DFT results

r²SCAN predicts that Ta$_{2}$VO$_{4}$ (Pnnm, orthorhombic) has a shear modulus of 129 GPa and a Young modulus of 315 GPa. r2SCAN+U gives weberite Na$_{2}$NiInF$_{7}$ a largest atomic magnetic moment of 1.74 μB, a saturation magnetisation μ_0M_s of 0.00 T and an energy gain of the FM state over the most stable alternative spin configuration of -6 meV per magnetic atom. When Na2NiInF7 (Imma) is measured, the saturation moment per atom is 0.00245 μB (spontaneous moment, extrapolated to 0 K, magnetisation). r²SCAN gives Bi$_{2}$GeSe$_{4}$ (R$\bar{3}$m, rhombohedral) a high-frequency relative permittivity of 19.16. r²SCAN predicts that KGdSiS$_{4}$ (P2$_{1}$, monoclinic) has a calculated minimum direct band gap of 2.97 eV. PBEsol gives CaNi2Si2 (I4/mmm) a B$_{0}$ of 115 GPa. r2SCAN+rVV10 predicts that BaLa$_{2}$Te$_{4}$ (P2/m, monoclinic) has a pressure coefficient of the mean refractive index of 39.38 10⁻³ per GPa, a highest photoelastic stress coefficient of 16.5 per TPa, a largest longitudinal-mode acousto-optic figure of merit of 54.97 10⁻¹⁵ s³/kg and a maximum n⁷p²/(ρv) for Brillouin scattering of 1195 10⁻⁹ m² s/kg. r²SCAN predicts that Mn$_{3}$Mo$_{2}$F$_{12}$ (R$\bar{3}$, rhombohedral) has a largest atomic magnetic moment of 4.22 μB, a saturation magnetisation μ_0M_s of 0.46 T and an energy gain of the FM state over the most stable alternative spin configuration of -28 meV per magnetic atom. r2SCAN+rVV10 gives Eu$_{2}$VO$_{4}$ (I4/mmm, tetragonal) a density of 7.82 g/cm³, a decomposition energy (negative if stable) of -29 meV per atom, a cohesive energy of 6.22 eV atom⁻¹ and an electronic DOS g(E$_{F}$) of 1.05 per eV per atom. r²SCAN gives LiSr(CO$_{3}$)F (P$\bar{6}$, hexagonal) a calculated band gap of 5.09 eV. PBEsol predicts that TiTaRu$_{2}$ (P4/mmm, tetragonal) has a product of resistivity and electron mean free path, averaged over directions of 9.406 10⁻¹⁶ Ω m², an in-plane ρλ product of 10.60 10⁻¹⁶ Ω m², an out-of-plane (c-axis) ρλ product of 7.683 10⁻¹⁶ Ω m², a Poisson's ratio ν$_{H}$ in the Hill approximation of 0.346, a longitudinal sound velocity v$_{l}$ (polycrystalline) of 5.499 km/s and a transverse sound velocity v$_{t}$ of the polycrystalline aggregate of 2.665 km/s. r²SCAN gives Ce$_{2}$N$_{2}$Te (I4/mmm, tetragonal) a density of 7.08 g/cm³, a decomposition energy (negative if stable) of -149 meV per atom and a cohesive energy of 5.75 eV atom⁻¹. MACE-MPA-0 (machine-learned potential) predicts that monoclinic Mg₄SSeTe₂ (Pm) has a mean atomic volume of 29.7 Å^3/atom. PBE predicts that Li$_{2}$GeTeO$_{6}$ (R3, rhombohedral) has a mean atomic volume of 10.9 Å^3/atom. r2SCAN+rVV10 gives CsHgBr$_{3}$ (Pmm2, orthorhombic) a mean atomic volume of 34.9 Å^3/atom. Measurements on CsHgBr3 (P32) find a volume of 37.04 Å³/atom (296 K, diffraction). r2SCAN+U gives Pb$_{2}$MnSiO$_{6}$ (P2$_{1}$/m, monoclinic) a density of 7.30 g/cm³ and a decomposition energy (negative if stable) of 72 meV per atom. r²SCAN gives BaBr$_{2}$Cl$_{4}$ (I4/mmm, tetragonal) a mean atomic volume of 35.2 Å^3/atom. PET-OMat-S (machine-learned potential) gives TiMoGe4 (P4/mmm) an E$_{form}$ of -0.22 eV atom⁻¹. MACE-MPA-0 (machine-learned potential) predicts that α-NiS (P6$_{3}$/mmc, hexagonal) has a mean atomic volume of 13.5 Å^3/atom. Experimentally, NiS (P63/mmc) has a volume of 13.60 Å³/atom (diffraction). PBE gives Nb$_{3}$Sb (Pm$\bar{3}$n, cubic) a mean atomic volume of 18.5 Å^3/atom. In experiments on it, the volume is 18.19 Å³/atom (diffraction). r²SCAN predicts that Zr$_{7}$B$_{10}$N$_{2}$ (R$\bar{3}$m, rhombohedral) has an E$_{form}$ of -1.24 eV atom⁻¹. PBEsol+DMFT at 600 K predicts that double perovskite RuCrSr₂O₆ (Fm3̄m) (double counting: following, kelvin: 600) has a proportion of states on the magnetic ions at the poorer edge of the DMFT band gap, defined as 0 if the gap is absent or set by a broad band of 32 %. r²SCAN predicts that HfGeSi$_{2}$O$_{8}$ (Pmm2, orthorhombic) has a calculated minimum vertical band gap of 3.958 eV. r²SCAN gives ordered Cs$_{1.5}$Na$_{0.5}$Se (Cmcm, orthorhombic) a mean atomic volume of 45.4 Å^3/atom. PBE predicts that ordered W$_{0.25}$Mo$_{0.75}$N (P$\bar{6}$m2, hexagonal) ([0001] axis strained uniaxially by -1.5%) has a calculated band gap of 0.00 eV. PBEsol predicts that MgSiN$_{2}$ (R$\bar{3}$m, rhombohedral) has a lowest optical phonon frequency at Γ (imaginary shown as negative) of 283.6 1/cm, a lattice thermal conductivity (κ$_{xx}$ + κ$_{yy}$ + κ$_{zz}$)/3 at 300 K of 40.59 W m⁻¹ K⁻¹, an in-plane (⊥ c) lattice thermal conductivity at 300 K of 43.57 W m⁻¹ K⁻¹, a lattice thermal conductivity parallel to c (300 K) of 34.62 W m⁻¹ K⁻¹ and an isotopically pure lattice thermal conductivity κ$_{pure}$ at 300 K, averaged over x, y and z of 43.52 W m⁻¹ K⁻¹. Experimentally, MgSiN2 (Pna21) has a thermal conductivity of 23 W/(m K) (polycrystal, 300 K). LDA (VWN) predicts that hexagonal diamond Si ([11$\bar{2}$0] axis strained uniaxially by +0.8%) has a calculated band gap of 0.19 eV. As measured, unstrained Si (4-layer polytype, P63/mmc) has a band gap of 1.2 eV (optical transmission). r²SCAN predicts that Ag$_{2}$SiP$_{2}$ (I$\bar{4}$2d, tetragonal) has a density of 5.53 g/cm³, a decomposition energy (negative if stable) of -22 meV per atom and a cohesive energy of 3.55 eV atom⁻¹. PBE gives Cs2TiCl6 (Fm-3m) (+0.8% biaxial strain in the (001) plane) an E(ε) − E(0) of 0.179 meV per atom and an average in-plane stress (σ$_{xx}$ + σ$_{yy}$)/2 (tensile > 0) of 0.103 GPa. r2SCAN+rVV10 gives KBaBi (P-62m) a density of 4.82 g/cm³, a decomposition energy (negative if stable) of 92 meV per atom and a cohesive energy of 2.75 eV atom⁻¹. PW91 predicts that Mo$_{2}$AlN (P6$_{3}$/mmc, hexagonal) (keeping the Ti$_{2}$AlN lattice) has a DOS near E$_{F}$ (about ±0.2 eV) of 0.848 states/eV per atom. HSE06 gives GeSe (Pmmn) a calculated band gap of 0.26 eV. In the lab, GeSe (orthorhombic) shows a band gap of 1.2 eV (approximate value). r²SCAN gives Mg$_{4}$Au (P2$_{1}$3, cubic) a mean atomic volume of 19.9 Å^3/atom.